First-principles data

[PBEsol] Hf2TaC3 (P-3m1): elastic constant C33 = 540.0 GPa, elastic constant C44 = 233.7 GPa, Drude plasma energy (mean over directions) = 5.166 eV, Drude plasma energy (in the basal plane) = 5.182 eV, Drude plasma energy (along c) = 5.134 eV, resistivity times mean free path, ρλ (mean over directions) = 13.50 10⁻¹⁶ Ω m²
[PBEsol] AlB2-type HfB2: elastic constant C33 = 470.9 GPa, elastic constant C44 = 275.9 GPa, Poisson's ratio (Hill average) = 0.138, longitudinal speed of sound in a polycrystal = 7.285 km/s, transverse speed of sound in a polycrystal = 4.720 km/s, elastic Debye temperature = 722.0 K; vs measured: Poisson's ratio = 0.12 (polycrystal), Debye temperature = 499 K (calorimetric, low temperature, acoustic modes only convention, low-temperature heat capacity)
[PBEsol] GaIn2P2As (I-4m2): elastic constant C33 = 99.39 GPa, elastic constant C44 = 43.96 GPa, Poisson's ratio (Hill average) = 0.283, Vickers hardness (empirical estimate) = 5.170 GPa, longitudinal speed of sound in a polycrystal = 4.779 km/s, transverse speed of sound in a polycrystal = 2.631 km/s
[PBEsol] Ga2NP (R3m): elastic constant C33 = 249.9 GPa, elastic constant C44 = 54.14 GPa, Poisson's ratio (Hill average) = 0.282, Vickers hardness (empirical estimate) = 8.591 GPa, longitudinal speed of sound in a polycrystal = 6.166 km/s, transverse speed of sound in a polycrystal = 3.399 km/s
[PBEsol] CuTlTe2 (I-42d): elastic constant C33 = 59.96 GPa, elastic constant C44 = 23.20 GPa, Poisson's ratio (Hill average) = 0.335, longitudinal speed of sound in a polycrystal = 3.106 km/s, transverse speed of sound in a polycrystal = 1.548 km/s, elastic Debye temperature = 165.3 K
[PBEsol] ScGaN2 (R-3m), +2% biaxial strain in the (0001) plane: elastic constant C33 = 384.6 GPa, elastic constant C44 = 79.96 GPa, energy relative to the unstrained cell = 12.47 meV/atom, mean in-plane stress, positive in tension = 9.531 GPa, Poisson's ratio (Hill average) = 0.304, longitudinal speed of sound in a polycrystal = 7.390 km/s
[PBEsol] NbMo5Pt2 (P-4m2): elastic constant C33 = 485.1 GPa, elastic constant C44 = 61.45 GPa, Poisson's ratio (Hill average) = 0.344, longitudinal speed of sound in a polycrystal = 5.591 km/s, transverse speed of sound in a polycrystal = 2.725 km/s, elastic Debye temperature = 365.6 K
[PBEsol] AlBPSb (P3m1), +2.4% uniaxial strain along [0001]: elastic constant C33 = 200.0 GPa, elastic constant C44 = 41.70 GPa, energy relative to the unstrained cell = 7.137 meV/atom, uniaxial stress, positive in tension = 4.889 GPa, Poisson's ratio (Hill average) = 0.215, longitudinal speed of sound in a polycrystal = 6.310 km/s
[PBEsol] Ga3P2As (P3m1): elastic constant C33 = 164.5 GPa, elastic constant C44 = 44.03 GPa, Poisson's ratio (Hill average) = 0.241, Vickers hardness (empirical estimate) = 7.519 GPa, longitudinal speed of sound in a polycrystal = 5.647 km/s, transverse speed of sound in a polycrystal = 3.297 km/s
[r2SCAN] NbTi2ZrN4 (P4mm): elastic constant C33 = 560.1 GPa, elastic constant C44 = 133.5 GPa, Poisson's ratio (Hill average) = 0.253, longitudinal speed of sound in a polycrystal = 8.735 km/s, transverse speed of sound in a polycrystal = 5.021 km/s, elastic Debye temperature = 757.5 K
[PBEsol] delafossite AgInO2 (R-3m): elastic constant C33 = 320.8 GPa, elastic constant C44 = 11.13 GPa, Poisson's ratio (Hill average) = 0.383
[PBEsol] SrAl2Si2 (P-3m1): elastic constant C33 = 103.5 GPa, elastic constant C44 = 34.76 GPa, Poisson's ratio (Hill average) = 0.242, longitudinal speed of sound in a polycrystal = 6.197 km/s, transverse speed of sound in a polycrystal = 3.615 km/s, elastic Debye temperature = 425.5 K
[PBEsol] HfTi2CN2 (I4/mmm): elastic constant C33 = 641.2 GPa, elastic constant C44 = 178.6 GPa, Drude plasma energy (mean over directions) = 6.240 eV, Drude plasma energy (in the basal plane) = 6.081 eV, Drude plasma energy (along c) = 6.545 eV, resistivity times mean free path, ρλ (mean over directions) = 8.383 10⁻¹⁶ Ω m²
[PBEsol] B4 MgS: elastic constant C33 = 77.24 GPa, elastic constant C44 = 17.68 GPa, Poisson's ratio (Hill average) = 0.360, longitudinal speed of sound in a polycrystal = 6.256 km/s, transverse speed of sound in a polycrystal = 2.926 km/s, elastic Debye temperature = 347.3 K
[PBEsol] ZrSnSe4 (I-4): elastic constant C33 = 26.69 GPa, elastic constant C44 = 9.40 GPa, Poisson's ratio (Hill average) = 0.298, longitudinal speed of sound in a polycrystal = 2.147 km/s, transverse speed of sound in a polycrystal = 1.151 km/s, elastic Debye temperature = 122.7 K
[PBEsol] AuYO2 (P63/mmc): elastic constant C33 = 291.7 GPa, elastic constant C44 = 7.89 GPa, Poisson's ratio (Hill average) = 0.397
[PBEsol] MoNbN2 (P63/mmc): elastic constant C33 = 809.1 GPa, elastic constant C44 = 275.9 GPa, Poisson's ratio (Hill average) = 0.217, longitudinal speed of sound in a polycrystal = 8.851 km/s, transverse speed of sound in a polycrystal = 5.319 km/s, elastic Debye temperature = 807.1 K
[PBEsol] Ta2NbCN2 (P-6m2): elastic constant C33 = 839.4 GPa, elastic constant C44 = 194.2 GPa, Drude plasma energy (mean over directions) = 3.963 eV, Drude plasma energy (in the basal plane) = 4.621 eV, Drude plasma energy (along c) = 2.101 eV, resistivity times mean free path, ρλ (mean over directions) = 13.77 10⁻¹⁶ Ω m²
[PBEsol] ZnO, under 12 GPa pressure: elastic constant C33 = 252.2 GPa, elastic constant C44 = 25.92 GPa, Poisson's ratio (Hill average) = 0.432, longitudinal speed of sound in a polycrystal = 6.205 km/s, transverse speed of sound in a polycrystal = 2.153 km/s, elastic Debye temperature = 327.7 K; vs measured: ZnO (P63mc) at ambient pressure: C33 = 210.9 GPa (single crystal), Poisson's ratio = 0.345 (isotropic average of measured elastic constants), longitudinal speed of sound = 6.37 km/s (303 K), Debye temperature = 414 K (calorimetric, T→0 limit from published cryogenic heat capacities); ZnO (hexagonal, P63mc) at ambient pressure: C44 = 44 GPa; ZnO (wurtzite, P63mc) at ambient pressure: transverse speed of sound = 2.857 km/s (single crystal, 298 K, Hill average from single-crystal constants, ultrasonic pulse)
[PBE] HfZrVN3 (P3m1) (remark: doubtful): elastic constant C33 = 419.9 GPa, elastic constant C44 = 183.3 GPa, Poisson's ratio (Hill average) = 0.255, longitudinal speed of sound in a polycrystal = 7.059 km/s, transverse speed of sound in a polycrystal = 4.048 km/s, elastic Debye temperature = 603.6 K
[PBEsol] AlBNAs (R3m): elastic constant C33 = 349.3 GPa, elastic constant C44 = 70.61 GPa, Poisson's ratio (Hill average) = 0.224, longitudinal speed of sound in a polycrystal = 8.270 km/s, transverse speed of sound in a polycrystal = 4.929 km/s, elastic Debye temperature = 702.2 K
[PBEsol] wurtzite CdTe (P63mc): elastic constant C33 = 71.27 GPa, elastic constant C44 = 11.81 GPa, Poisson's ratio (Hill average) = 0.351, longitudinal speed of sound in a polycrystal = 3.216 km/s, transverse speed of sound in a polycrystal = 1.540 km/s, elastic Debye temperature = 158.8 K; vs measured: CdTe (F-43m): Debye temperature = 160.8 K (from elastic constants, limit T to 0 K); CdTe (zincblende, F-43m): Poisson's ratio = 0.41, longitudinal speed of sound = 3.4 km/s (300 K), transverse speed of sound = 1.7 km/s (300 K)
[PBEsol] LuMg (R-3m): elastic constant C33 = 114.3 GPa, elastic constant C44 = 23.65 GPa, Poisson's ratio (Hill average) = 0.270, longitudinal speed of sound in a polycrystal = 3.515 km/s, transverse speed of sound in a polycrystal = 1.974 km/s, elastic Debye temperature = 224.0 K
[PBEsol] MgGeSe3 (R-3): elastic constant C33 = 88.68 GPa, elastic constant C44 = 17.64 GPa, Poisson's ratio (Hill average) = 0.344, longitudinal speed of sound in a polycrystal = 4.256 km/s, transverse speed of sound in a polycrystal = 2.073 km/s, elastic Debye temperature = 246.6 K
[PBEsol] hcp Mg: elastic constant C33 = 70.69 GPa, elastic constant C44 = 19.26 GPa, Poisson's ratio (Hill average) = 0.273, longitudinal speed of sound in a polycrystal = 6.021 km/s, transverse speed of sound in a polycrystal = 3.365 km/s, elastic Debye temperature = 395.0 K; vs measured: C33 = 61.7 GPa (hcp, single crystal, 298 K), C44 = 16.3 GPa (at room temperature, on a single crystal), Poisson's ratio = 0.291, longitudinal speed of sound = 5823 m/s, or 5.823 km/s (293 K), transverse speed of sound = 3153 m/s, or 3.153 km/s (hcp, polycrystal), Debye temperature = 330 K (hcp, 298 K, calorimetric)
[PBEsol] rutile GeO2 (P42/mnm), rutile-type starting structure: elastic constant C33 = 534.5 GPa, elastic constant C44 = 141.0 GPa, Poisson's ratio (Hill average) = 0.260, longitudinal speed of sound in a polycrystal = 8.113 km/s, transverse speed of sound in a polycrystal = 4.623 km/s, elastic Debye temperature = 723.8 K; vs measured: C33 = 599.4 GPa (rutile structure, 298 K), C44 = 161.5 GPa (rutile structure, 298 K), Poisson's ratio = 0.26 (tetragonal, isotropic average), longitudinal speed of sound = 8.56 km/s (rutile, 293 K, Hill average of single-crystal elastic constants, ultrasonic pulse), transverse speed of sound = 4.9 km/s (rutile, 298 K), Debye temperature = 773.3 K (rutile, 293 K, from elastic constants, Hill average of single-crystal elastic constants, ultrasonic pulse)
[optB88-vdW] HfSnSe4 (P-3m1): elastic constant C33 = 32.98 GPa, elastic constant C44 = 7.94 GPa
[r2SCAN] Al3NiCoPt (P4mm): elastic constant C33 = 235.7 GPa, elastic constant C44 = 120.5 GPa, Drude plasma energy (mean over directions) = 5.111 eV, Drude plasma energy (in the basal plane) = 5.060 eV, Drude plasma energy (along c) = 5.211 eV, resistivity times mean free path, ρλ (mean over directions) = 12.52 10⁻¹⁶ Ω m²
[PBEsol] MoB (I41/amd): elastic constant C33 = 587.5 GPa, elastic constant C44 = 227.2 GPa, Poisson's ratio (Hill average) = 0.229, longitudinal speed of sound in a polycrystal = 8.431 km/s, transverse speed of sound in a polycrystal = 4.998 km/s, elastic Debye temperature = 760.5 K; vs measured: MoB (phase not stated): Debye temperature = 553 K (calorimetric, low-temperature specific heat)
[PBEsol] SnGe7Si4 (P3m1): elastic constant C33 = 162.7 GPa, elastic constant C44 = 37.62 GPa, Poisson's ratio (Hill average) = 0.244, Vickers hardness (empirical estimate) = 6.738 GPa
[PBEsol] ZrHf2C3 (P-3m1): elastic constant C33 = 467.6 GPa, elastic constant C44 = 195.5 GPa, Poisson's ratio (Hill average) = 0.205, longitudinal speed of sound in a polycrystal = 6.738 km/s, transverse speed of sound in a polycrystal = 4.104 km/s, elastic Debye temperature = 583.3 K
[PBEsol] NbHf3B8 (P6/mmm): elastic constant C33 = 452.5 GPa, elastic constant C44 = 269.7 GPa, highest zone-centre vibration of the computed cell = 815.0 cm⁻¹, energy of mixing from HfB2 and NbB2 in the P6/mmm structure = -0.260 meV/atom, Poisson's ratio (Hill average) = 0.158, longitudinal speed of sound in a polycrystal = 7.602 km/s